Calculated properties

r²SCAN+rVV10 run on potassium cobalt selenide (K6CoSe4) (P63mc, hexagonal) finished: band gap pressure coefficient = 42.0 meV/GPa, calculated derivative of the band gap with respect to ln V = -0.96 eV, calculated hydrostatic deformation potential of the lowest direct gap (dE/d ln V) = -1.00 eV, d ln μ/d ln V of the magnetic moment μ = 0.03, bulk modulus B = 22.8 GPa
r²SCAN+rVV10 run on copper magnesium scandium telluride (CuMgScTe3) (P21/m, monoclinic) finished: band gap pressure coefficient = -24.0 meV/GPa, calculated derivative of the band gap with respect to ln V = 1.16 eV, calculated hydrostatic deformation potential of the lowest direct gap (dE/d ln V) = 1.18 eV, bulk modulus B = 48.4 GPa
r²SCAN+rVV10 run on Ba7Sb4O (C2/m) finished: band gap pressure coefficient = -51.5 meV/GPa, calculated derivative of the band gap with respect to ln V = 1.27 eV, calculated hydrostatic deformation potential of the lowest direct gap (dE/d ln V) = 1.31 eV, bulk modulus B = 24.6 GPa
r²SCAN run on La2O2(CN2) (P63/mmc) finished: band gap pressure coefficient = 42.3 meV/GPa, calculated derivative of the band gap with respect to ln V = -4.45 eV, calculated hydrostatic deformation potential of the lowest direct gap (dE/d ln V) = -4.33 eV, bulk modulus B = 105 GPa
r²SCAN run on Y2CuGe4O12 (P-1, triclinic) finished: band gap pressure coefficient = 8.9 meV/GPa, calculated derivative of the band gap with respect to ln V = -0.83 eV, d ln μ/d ln V of the magnetic moment μ = 0.03, bulk modulus B = 93.3 GPa
r²SCAN run on chalcopyrite AgAlS2 (I-42d) finished: band gap pressure coefficient = 52.6 meV/GPa, calculated derivative of the band gap with respect to ln V = -3.70 eV, calculated hydrostatic deformation potential of the lowest direct gap (dE/d ln V) = -3.30 eV, bulk modulus B = 70.3 GPa
r²SCAN run on bismuth oxide (BiO2) (C2/c, monoclinic) finished: band gap pressure coefficient = 3.9 meV/GPa, calculated derivative of the band gap with respect to ln V = -0.27 eV, bulk modulus B = 69.6 GPa
r²SCAN+U run on strontium cobalt oxide (Sr6Co5O15) (C2, monoclinic) finished: band gap pressure coefficient = -29.8 meV/GPa, calculated derivative of the band gap with respect to ln V = 3.32 eV, calculated hydrostatic deformation potential of the lowest direct gap (dE/d ln V) = 3.30 eV, d ln μ/d ln V of the magnetic moment μ = 0.78, bulk modulus B = 112 GPa
r²SCAN run on copper chromium sulfide (CuCrS2) (R3m, rhombohedral) finished: band gap pressure coefficient = 0.9 meV/GPa, calculated derivative of the band gap with respect to ln V = -0.08 eV, calculated hydrostatic deformation potential of the lowest direct gap (dE/d ln V) = -1.64 eV, d ln μ/d ln V of the magnetic moment μ = 0.48, bulk modulus B = 99.5 GPa
r²SCAN+rVV10 run on Tl3BrF2 (P21/m, monoclinic) finished: band gap pressure coefficient = -187 meV/GPa, calculated derivative of the band gap with respect to ln V = 3.49 eV, calculated hydrostatic deformation potential of the lowest direct gap (dE/d ln V) = 3.53 eV, bulk modulus B = 18.7 GPa
r²SCAN+rVV10 run on barium calcium tin antimonide (BaCaSnSb2) (Cmc21, orthorhombic) finished: band gap pressure coefficient = -19.8 meV/GPa, calculated derivative of the band gap with respect to ln V = 0.63 eV, calculated hydrostatic deformation potential of the lowest direct gap (dE/d ln V) = 0.58 eV, bulk modulus B = 31.6 GPa
r²SCAN+rVV10 run on MnS6F2 (C2/m) finished: band gap pressure coefficient = 13.7 meV/GPa, calculated derivative of the band gap with respect to ln V = -0.44 eV, d ln μ/d ln V of the magnetic moment μ = 0.04, bulk modulus B = 31.9 GPa
r²SCAN run on SrCuNb2O6F (I-4m2, tetragonal) finished: band gap pressure coefficient = -3.4 meV/GPa, calculated derivative of the band gap with respect to ln V = 0.30 eV, bulk modulus B = 89.3 GPa
r²SCAN+rVV10 run on NH4Li(NH3)4PNH2S3·NH3 (P-1, triclinic) finished: band gap pressure coefficient = 122 meV/GPa, calculated derivative of the band gap with respect to ln V = -1.77 eV, calculated hydrostatic deformation potential of the lowest direct gap (dE/d ln V) = -1.75 eV, bulk modulus B = 14.5 GPa
r²SCAN run on Li2(BF4)F (I41/amd, tetragonal) finished: band gap pressure coefficient = 75.2 meV/GPa, calculated derivative of the band gap with respect to ln V = -3.95 eV, calculated hydrostatic deformation potential of the lowest direct gap (dE/d ln V) = -4.12 eV, bulk modulus B = 52.6 GPa
r²SCAN+rVV10 run on CaMg2Cl6·12H2O (R-3) finished: band gap pressure coefficient = 193 meV/GPa, calculated derivative of the band gap with respect to ln V = -2.82 eV, calculated hydrostatic deformation potential of the lowest direct gap (dE/d ln V) = -2.91 eV, bulk modulus B = 14.6 GPa
r²SCAN run on silver palladium fluoride (AgPdF4) (C2/m, monoclinic) finished: band gap pressure coefficient = -39.5 meV/GPa, calculated derivative of the band gap with respect to ln V = 2.53 eV, calculated hydrostatic deformation potential of the lowest direct gap (dE/d ln V) = 1.07 eV, d ln μ/d ln V of the magnetic moment μ = -0.17, bulk modulus B = 64.0 GPa
r²SCAN+rVV10 run on CdGe2Br6 (C2/m, monoclinic) finished: band gap pressure coefficient = -78.4 meV/GPa, calculated derivative of the band gap with respect to ln V = 1.45 eV, calculated hydrostatic deformation potential of the lowest direct gap (dE/d ln V) = 2.28 eV, bulk modulus B = 18.6 GPa
r²SCAN+U run on CeH2CP2O6 (C2/m, monoclinic) finished: band gap pressure coefficient = 13.8 meV/GPa, calculated derivative of the band gap with respect to ln V = -0.62 eV, bulk modulus B = 44.8 GPa
r²SCAN run on Sm2MgIrO6 (P21/c) (remark: 4f levels left out; 4f moments left out) finished: band gap pressure coefficient = -4.0 meV/GPa, calculated derivative of the band gap with respect to ln V = 0.71 eV, calculated hydrostatic deformation potential of the lowest direct gap (dE/d ln V) = 0.65 eV, d ln μ/d ln V of the magnetic moment μ = 0.34, bulk modulus B = 179 GPa
r²SCAN run on NbIrCuAl (F-43m) finished: band gap pressure coefficient = -8.5 meV/GPa, calculated derivative of the band gap with respect to ln V = 1.82 eV, bulk modulus B = 213 GPa
r²SCAN+rVV10 run on nickel scandium iodide (NiSc7I12) (R-3, rhombohedral) finished: band gap pressure coefficient = -22.4 meV/GPa, calculated derivative of the band gap with respect to ln V = 0.55 eV, calculated hydrostatic deformation potential of the lowest direct gap (dE/d ln V) = -0.01 eV, d ln μ/d ln V of the magnetic moment μ = 0.33, bulk modulus B = 24.7 GPa
r²SCAN run on thallium aluminum fluoride (TlAlF4) (C2/c, monoclinic) finished: band gap pressure coefficient = -1.4 meV/GPa, calculated derivative of the band gap with respect to ln V = 0.07 eV, calculated hydrostatic deformation potential of the lowest direct gap (dE/d ln V) = 0.09 eV, bulk modulus B = 51.4 GPa
r²SCAN run on BaSrHfSnO6 (F-43m, cubic) finished: band gap pressure coefficient = 73.9 meV/GPa, calculated derivative of the band gap with respect to ln V = -12.5 eV, calculated hydrostatic deformation potential of the lowest direct gap (dE/d ln V) = -12.5 eV, bulk modulus B = 169 GPa
r²SCAN run on calcium magnesium selenide (CaMgSe2) (P4/mmm, tetragonal) finished: band gap pressure coefficient = 24.2 meV/GPa, calculated derivative of the band gap with respect to ln V = -1.39 eV, calculated hydrostatic deformation potential of the lowest direct gap (dE/d ln V) = -3.65 eV, bulk modulus B = 57.4 GPa
r²SCAN run on CrP2O8 (C2/c, monoclinic) finished: band gap pressure coefficient = 23.9 meV/GPa, calculated derivative of the band gap with respect to ln V = -0.73 eV, calculated hydrostatic deformation potential of the lowest direct gap (dE/d ln V) = -0.02 eV, d ln μ/d ln V of the magnetic moment μ = 0.16, bulk modulus B = 30.5 GPa
r²SCAN+U run on zinc chromium vanadium oxide (ZnCrVO4) (Imma, orthorhombic) finished: band gap pressure coefficient = -9.3 meV/GPa, calculated derivative of the band gap with respect to ln V = 1.81 eV, calculated hydrostatic deformation potential of the lowest direct gap (dE/d ln V) = 1.24 eV, d ln μ/d ln V of the magnetic moment μ = 0.23, bulk modulus B = 194 GPa
r²SCAN+rVV10 run on mercury tin selenide (Hg2SnSe4) (I-4, tetragonal) finished: band gap pressure coefficient = -16.8 meV/GPa, calculated derivative of the band gap with respect to ln V = 0.59 eV, calculated hydrostatic deformation potential of the lowest direct gap (dE/d ln V) = 0.59 eV, bulk modulus B = 35.0 GPa
r²SCAN run on scheelite-type ScVO4 (I41/a, tetragonal) finished: band gap pressure coefficient = 1.8 meV/GPa, calculated derivative of the band gap with respect to ln V = -0.30 eV, calculated hydrostatic deformation potential of the lowest direct gap (dE/d ln V) = -0.30 eV, bulk modulus B = 172 GPa [experiment: ScVO4 (zircon, I41/amd): bulk modulus 178 GPa (300 K, high-pressure powder XRD)]
r²SCAN run on barium magnesium phosphide (BaMg2P2) (I4/mmm, tetragonal) finished: band gap pressure coefficient = -37.6 meV/GPa, calculated derivative of the band gap with respect to ln V = 1.80 eV, calculated hydrostatic deformation potential of the lowest direct gap (dE/d ln V) = 1.96 eV, bulk modulus B = 47.8 GPa
r²SCAN run on Ba8In8O19 (Cm) finished: band gap pressure coefficient = 47.7 meV/GPa, calculated derivative of the band gap with respect to ln V = -4.59 eV, bulk modulus B = 96.1 GPa
r²SCAN run on AgBO2 (C2/m, monoclinic) finished: band gap pressure coefficient = 19.0 meV/GPa, calculated derivative of the band gap with respect to ln V = -1.02 eV, calculated hydrostatic deformation potential of the lowest direct gap (dE/d ln V) = -1.48 eV, bulk modulus B = 53.6 GPa